Hf3Zr3AuSb2 (space group P-62m), (10-10) surface, 6.7 Å film
functional: HSE06
computed band gap: 0.00 eV

Sc2ZrZn (space group P4/mmm)
functional: r2SCAN
remark: metallic, and in good metals electrons carry most of the heat
Wiedemann–Franz estimate of the electron thermal conductivity in PBEsol at 300 K: 11 W/mK
ratio of bulk modulus to shear modulus: 1.71
longitudinal speed of sound: 5.25 km/s
sound velocity vT (shear mode): 3.01 km/s
average speed of sound: 3.34 km/s
θ_Debye: 359 K
minimum lattice thermal conductivity: 0.82 W/mK

huntite-type NdAl3(BO3)4
functional: r2SCAN shifted to the HSE06 gap
refractive index perpendicular to the c axis at 589 nm: 1.76
refractive index nc at 589 nm: 1.70
measured: refractive index = 1.79 (huntite, in the basal plane), refractive index = 1.72 (huntite, along c)

CaZnSn (space group Pnma), (001) surface, 11.9 Å film
functional: HSE06
remark: doubtful
work function φ: 2.44 eV

R-3c Al2O3(0001) on P63/mmc WSe2(0001)
functional: r2SCAN+rVV10 with HSE06 band edges
valence band offset of Al2O3 with respect to WSe2: -2.68 eV
conduction band offset of Al2O3 with respect to WSe2: 4.11 eV

Ti4Ta2O13 (space group C2/c)
functional: r2SCANh
computed band gap: 3.63 eV

2-MnP4, biaxially strained by -2% in the (010) plane
functional: PBEsol
computed smallest direct gap: 0.467 eV
measured: unstrained MnP4 (monoclinic 8-layer (8L), C2/c): band gap = 0.28 eV (single crystal, thermal gap, twice the resistivity activation energy, resistivity vs temperature)

shandite-type Ni3Sn2S2 (space group R-3m)
functional: r2SCAN
imaginary part of the interband dielectric function at 3 eV: 11
imaginary part of the interband dielectric function at 5 eV: 7.7

Sn4SiS4Se6 (space group P3m1)
functional: rVV10
lowest zone-centre optic mode frequency (negative when imaginary): 13.83 1/cm

L12 NbIr3
functional: AM05
electronic density of states near the Fermi level (within about 0.2 eV): 0.406 states/eV per atom
mean Fermi speed: 5.938 10⁵ m/s

Cs3CdIn3Br8 (space group R-3m)
functional: r2SCAN+rVV10
EFG tensor eigenvalue Vzz for Cs: 6.25 ×10²¹ V/m²
asymmetry parameter η of the Cs EFG tensor: 0.60
Cs quadrupolar coupling magnitude: 0.518 MHz
highest Cs NQR frequency: 0.107 MHz
EFG tensor eigenvalue Vzz for Cd: -0.48 ×10²¹ V/m²
asymmetry parameter η of the Cd EFG tensor: 0.00

Ca4Mg3Ag (space group P4/mmm)
functional: r2SCAN
imaginary part of the interband dielectric function at 3 eV: 4.9
imaginary part of the interband dielectric function at 5 eV: 2.2

Rb2AsI5 (space group I4mm)
functional: r2SCAN+rVV10
E_hull: 41 meV atom⁻¹
energy of cohesion: 2.44 eV/atom
ρ: 4.09 g/cm3
SOC-corrected formation energy: -0.926 eV/atom

Cr2P (space group Fm-3m)
functional: r2SCAN
remark: doubtful
V/N: 14.6 Å3/atom
measured: Cr2P (Imm2): volume = 12.10 Å³/atom (diffraction)

BiSiSe3 (space group R-3)
functional: HSE06
computed band gap: 1.30 eV

In5SnSb3Te (space group P1)
functional: r2SCAN with spin-orbit coupling
energy gap at the r²SCAN level with spin–orbit interaction: 0.00 eV